BeMgTe<sub>3</sub>Zn (space group P3m1, trigonal) by TASK -> calculated lowest direct band-gap energy E<sub>dir</sub> 3.276 eV
YVO4 (space group Cmcm) by PBEsol+U -> calculated lowest direct band-gap energy E<sub>dir</sub> 3.512 eV; vs observed: YVO4 (zircon, I41/amd): band gap 3.8 eV (single crystal, optical absorption and reflectance)
CIN (space group R3m, rhombohedral), P = 4 GPa by MN15-L -> calculated lowest direct band-gap energy E<sub>dir</sub> 4.651 eV
C<sub>4</sub>H<sub>6</sub>N<sub>4</sub>O<sub>3</sub>S<sub>2</sub> (space group P-1, triclinic), P = 4 GPa by r²SCAN+D3(BJ)-ATM -> calculated lowest direct band-gap energy E<sub>dir</sub> 3.417 eV
Bi<sub>3</sub>Br<sub>4</sub>S<sub>4</sub>Sb (space group P1, triclinic), biaxially strained by -1.2% in the (100) plane by HSE06+D3(BJ) -> calculated lowest direct band-gap energy E<sub>dir</sub> 2.318 eV, E(ε) − E(0) 1.518 meV/atom, average of the two in-plane principal stresses (tension taken as positive) -0.794 GPa
HfN<sub>2</sub>Sr (space group P4/nmm, tetragonal) by HSEsol -> calculated lowest direct band-gap energy E<sub>dir</sub> 2.471 eV
H<sub>8</sub>N<sub>2</sub>S<sub>2</sub>Si<sub>4</sub> (space group C2/c, monoclinic), -3% (100) biaxial strain, out-of-plane dimension fixed by DD-r²SCANH -> calculated lowest direct band-gap energy E<sub>dir</sub> 6.107 eV
SrBiAgSe3 (space group Cmcm) by rVV10 -> calculated lowest direct band-gap energy E<sub>dir</sub> 1.229 eV